{"formula": "LaRhZn3", "sg": "P21/m", "xc": "r2SCAN meta-GGA", "Vzz(La) [×10²¹ V/m²]": 4.01, "EFG asymmetry (La)": 0.41, "magnitude of CQ(La) [MHz]": 20.0, "highest ν_NQR(La) [MHz]": 4.21, "Vzz(Rh) [×10²¹ V/m²]": 6.52, "EFG asymmetry (Rh)": 0.32}
{"formula": "TaNb2Mo2", "sg": "I4/mmm", "xc": "r2SCAN meta-GGA", "net magnetic moment μ [Bohr magnetons per atom]": 0.0}
{"formula": "RbInAsH", "sg": "P3m1", "xc": "PBEsol+D3", "calculated smallest valence-to-conduction band gap at the same k-point [eV]": 0.639}
{"formula": "InZnKAs2", "sg": "Pnma, No. 62", "xc": "HSE06+D3", "calculated direct band gap [eV]": 0.90, "volumetric mass density [g/cm^3]": 5.08, "E_compound − E_competing phases [meV/atom]": -11}
{"formula": "TaSc2C2", "sg": "C2/c, No. 15", "xc": "r2SCAN, with independent particles", "film extinction coefficient at 365 nm": 1.75, "thin-film refractive index (n) at λ = 365 nm": 2.51}
{"formula": "Zn7Nb6", "sg": "R-3m, No. 166", "xc": "HSE06 hybrid DFT", "E_form [eV/atom]": -0.2}
{"formula": "TmSmLi2Se4", "sg": "P2/m, No. 10", "xc": "r2SCAN meta-GGA", "NN Li–Se separation [Å]": 2.81, "NN Tm–Se separation [Å]": 2.83, "NN Sm–Se separation [Å]": 2.89}
{"formula": "Mo3Ni2Cu2O12", "sg": "Pnma, No. 62", "xc": "r2SCAN+U", "largest site-resolved magnetic moment [Bohr magnetons]": 1.68, "saturation magnetic polarisation Js [T]": 0.00, "energy gain of the FM state over the most stable alternative spin configuration [meV per magnetic atom]": -5}
{"formula": "L12 Pt3Mn", "lab value": "net moment = 1.01 μB/atom (give or take 0.08, on a bulk sample)", "xc": "r2SCAN meta-GGA", "net magnetic moment μ [Bohr magnetons per atom]": 1.1}
{"formula": "Zn15SiO16", "sg": "Cm, No. 8", "xc": "B3LYP", "net magnetic moment μ [Bohr magnetons per atom]": 0.0}
{"formula": "AlAu3Cu4", "sg": "Immm, No. 71", "xc": "r2SCAN meta-GGA", "calculated energy band gap [eV]": 0.0}
{"formula": "ZnCu3Hf", "sg": "P2_1/m, No. 11", "xc": "r2SCAN meta-GGA", "color coordinate L*": 81, "color coordinate a*": 1, "CIELAB b*": 9, "CIELAB chroma C*": 9}
{"formula": "YbNaCs2F6", "sg": "Fm-3m, No. 225", "xc": "mBEEF", "remark": "doubtful", "mh* (harmonic average over directions) [m₀]": 8.376}
{"formula": "NiPtSe4", "sg": "P2/m", "xc": "HSE06 hybrid DFT", "calculated band gap energy Eg of the free-standing monolayer [eV]": 0.76}
{"formula": "Sc4Mn3LaO12", "sg": "Im-3, No. 204", "xc": "r2SCAN+U", "EFG asymmetry (Sc)": 0.00, "magnitude of CQ(Sc) [MHz]": 1.82, "highest ν_NQR(Sc) [MHz]": 0.390, "Vzz(O) [×10²¹ V/m²]": 4.40, "EFG asymmetry (O)": 0.01, "magnitude of CQ(O) [MHz]": 2.72}
{"formula": "Ni2CaF6", "sg": "P-31m, No. 162", "xc": "r2SCAN+U", "average partial charge on calcium by Bader partitioning [e]": 1.72, "average partial charge on nickel by Bader partitioning [e]": 1.49, "average partial charge on fluorine by Bader partitioning [e]": -0.78}
{"formula": "ScVO8Se2", "sg": "P2_1/c, No. 14", "xc": "r2SCAN meta-GGA", "ε∞": 3.58, "ionic part of the relative permittivity": 5.25, "index of refraction (n)": 1.89, "double refraction": 0.145, "reflectivity below the band gap": 0.095, "electronic polarizability volume [Å³ per formula unit]": 19.4}
{"formula": "ordered Mg0.5Cd0.5Se", "sg": "P3m1, No. 156", "xc": "r2SCAN+rVV10", "n-type DOS effective mass [m₀]": 0.16, "electron effective density of states (Nc) at 300 K [cm^-3]": 1.6e+18, "energy offset of the second conduction band from the first [eV]": 1.68, "hole effective mass mp* [m₀]": 1.1, "hole DOS effective mass [m₀]": 2.0, "NV (300 K) [cm^-3]": 7.2e+19}
{"formula": "chromium diarsenide (CrAs2)", "sg": "Cmc2_1, No. 36", "xc": "r2SCAN meta-GGA", "calculated energy band gap [eV]": 0.0}
{"formula": "InZnAgSe3", "sg": "C222_1, No. 20", "xc": "r2SCAN+rVV10", "volumetric mass density [g/cm^3]": 5.65, "E_compound − E_competing phases [meV/atom]": 15, "cohesive energy Ec [eV/atom]": 3.19}
{"formula": "FeBi12O20", "sg": "I222, No. 23", "xc": "r2SCAN+U and HSE06", "static dielectric constant ε0": 50}
{"formula": "Ba2SeF2", "sg": "I4/mmm, No. 139", "xc": "r2SCAN+rVV10", "average partial charge on barium by Bader partitioning [e]": 1.57, "average partial charge on selenium by Bader partitioning [e]": -1.44, "average partial charge on fluorine by Bader partitioning [e]": -0.85}
{"formula": "a-Y2O3", "case": "substitutional Yb impurity at the Y site (Yb_Y)", "xc": "HSE06 hybrid DFT", "remark": "this method missed its lab check; a learned potential made the glass; often inside a band", "standard deviation of the site distribution of vertical levels for the 0 to -1 transition, referenced to the valence band top [eV]": 0.19}
{"formula": "SrBi4Si3O13", "sg": "P63", "xc": "r2SCAN meta-GGA", "Vzz(Sr) [×10²¹ V/m²]": -6.51, "EFG asymmetry (Sr)": 0.00, "magnitude of CQ(Sr) [MHz]": 48.0, "highest ν_NQR(Sr) [MHz]": 8.00, "Vzz(Si) [×10²¹ V/m²]": 1.84, "EFG asymmetry (Si)": 0.31}